DFT results

W substituting for Al in AlN (aluminum nitride) (at the defect's most favorable μ limit) was studied in r2SCAN with HSE06 band edges, where its formation energy with Fermi level in mid gap equals 3.22 eV.

Within r2SCAN, dilute Zr substituting for Hf in HfB12 (hafnium dodecaboride) (Fm-3m) (remark: with a chemical potential of -3.21 eV for the replaced atom) is found to have a heat of solution from its element of -3.64 eV.

Within rVV10, VTe2 (vanadium ditelluride) (P-3m1) ([1-100], [0001] shear strain component = +1.2%) is found to have a lowest optical phonon at the zone centre (negative if imaginary) of 97.46 cm⁻¹.

Within r2SCAN, the Cu6ZnFe2Ge3S12 (116) surface (I-4) (remark: may be polar) is found to have a surface energy of 0.54 J/m².

La4CoSn8 (Pmm2) was studied in r2SCAN, where its log moment slope with log volume equals 1.76 and its hydrostatic bulk modulus equals 53.5 GPa.

Na3DyI6 (C2) was studied in HSE06 (remark: 4f levels left out), where its calculated band gap equals 4.30 eV.

HfNi2Al5 (I4/mmm) was studied in r2SCAN, where its volume equals 14.3 Å³ per atom.

Pd5In (P2/m) was studied in HSE06, where its density of states within about 0.4 eV of the Fermi level equals 0.554 states/eV per atom.

Within r2SCAN+rVV10 with HSE06 band edges, a film of Fd-3m CoCr2O4(111) on P6_3/mmc MoSe2(0001) is found to have a valence offset (film less substrate) of -0.86 eV and a conduction offset (film less substrate) of 1.59 eV.

In experiments on UPd2Ge2 (I4/mmm), the ordered moment is 1.97 μB (powder, for U, 4.2 K, neutron diffraction). UPd2Ge2 (I4/mmm) was studied in r2SCAN, where its density of states within about 0.4 eV of the Fermi level equals 0.914 states/eV per atom and its largest spin moment on one atom equals 2.537 μB.

Within r2SCAN, ZrNb3In2C2 (P3m1) is found to have a formation energy of -0.60 eV per atom.

Sr3Y3ScS8 (R-3m) was studied in r2SCAN (remark: metallic, and in good metals electrons carry most of the heat), where its bulk over shear modulus equals 1.57, its longitudinal sound speed equals 5.72 km/s, its transverse sound speed equals 3.35 km/s, its mean sound speed equals 3.72 km/s, its Debye temperature equals 380 K and its minimum lattice thermal conductivity equals 0.81 W/(m K).

Na2MgSnBr6 (R3) was studied in r2SCAN+rVV10 shifted to the HSE06 gap, where its refractive index at long wavelengths equals 1.97, its electronic permittivity equals 3.86, its refractive index at 589 nm equals 2.05, its birefringence at long wavelengths equals 0.004, its birefringence at 589 nm equals 0.003 and its Abbe number equals 16.

Within r2SCAN+rVV10, Cu2CdSiSe4 (P-42m) is found to have a formation energy of -0.42 eV per atom.

Within r2SCAN, CuRuO3 (Im-3) is found to have a bulk modulus of 243 GPa.

Within r2SCAN+rVV10, CuZnMnSnSe4 (I-4) is found to have a mean on site force constant (Cu) of 66 N/m, a mean on site force constant (Zn) of 88 N/m, a mean on site force constant (Mn) of 99 N/m, a mean on site force constant (Sn) of 115 N/m and a mean on site force constant (Se) of 107 N/m.

a Pm-3m K3AuO(100)/P4/nmm WO3(001) stack was studied in r2SCAN+rVV10, where its interface dipole equals -3.66 eV.

Cr2NiRh (P4/mmm) was studied in r2SCAN, where its states at the Fermi level equals 0.86 per eV per atom.

Nb3IrNi2 (P4/mmm) (fixed Nb3IrPt2 cell) was studied in PET-OMat-S (machine-learned potential) (remark: without LO-TO splitting), where its highest zone-center phonon frequency equals 167 cm⁻¹.

Ga3AlN3As (P3m1) was studied in HSE06, where its formation energy equals -0.34 eV per atom.

Within r2SCAN, GaAl2(PO4)3 (C2) (remark: signs depend on the cell's orientation) is found to have an ions' part of the Pockels coefficient (r12) of -0.17 pm/V, an ions' part of the Pockels coefficient (r41) of -0.34 pm/V, an ions' part of the Pockels coefficient (r61) of -0.06 pm/V, an ions' part of the Pockels coefficient (r63) of -0.25 pm/V, an ions' part of the Pockels coefficient (r52) of -0.20 pm/V and an ions' part of the Pockels coefficient (r22) of -0.03 pm/V.

Within r2SCAN with HSE06 band edges, a Pb vacancy defect in Li8PbO6 (octalithium plumbate) (R-3) (remark: further charges may be stable) is found to have a transition level above valence band (-3/-4) of 3.08 eV and a transition level below conduction band (-3/-4) of 1.01 eV.

Within r2SCAN, the ScNbB3 (010) surface (Cmcm) is found to have a surface energy of 3.15 J/m².

Within r2SCAN+rVV10, a P-6m2 WC(10-11)/P2_1/m In6S7(001) stack is found to have a shortest distance across of 2.37 Å and an interface dipole of -0.761 eV.

Ta3HgN (Cmcm) was studied in PBEsol, where its volume equals 15.3 Å³ per atom.

Zr2MoIr (P4/mmm) was studied in r2SCAN, where its nearest neighbours (Zr–Ir) equals 2.86 Å and its nearest neighbours (Zr–Mo) equals 2.86 Å.

A H interstitial defect in LaTa3O9 (C2/m) (at the defect's most favorable μ limit) was studied in r2SCAN with HSE06 band edges, where its formation energy with Fermi level at valence band top (charge +1) equals -2.43 eV, its formation energy with Fermi level at valence band top (charge 0) equals 1.36 eV and its formation energy with Fermi level at valence band top (charge -1) equals 5.54 eV.

LaHfSn (P4/nmm) was studied in r2SCAN, where its volume equals 28.8 Å³ per atom.

ThSnTe3 (P2_1/m) was studied in PBEsol, where its lowest optical phonon at the zone centre (negative if imaginary) equals 42.84 cm⁻¹.

Within r2SCAN+U, Ce3VO6 (R-3) is found to have a formation energy of -3.45 eV per atom.

Within HISS, CsRb2NbSe3Te (Cm) (+3% uniaxial strain along [010], other dimensions held) is found to have a lowest optical phonon at the zone centre (negative if imaginary) of 23.42 cm⁻¹.

In experiments on unstrained Cu2ZnSiS4 (orthorhombic, wurtzite-derived, Pmn21), the band gap is 2.94 eV. Within r2SCAN, Cu2ZnSiS4 (Pmn21) (+1.5% uniaxial strain along [010]) is found to have a calculated band gap of 1.84 eV.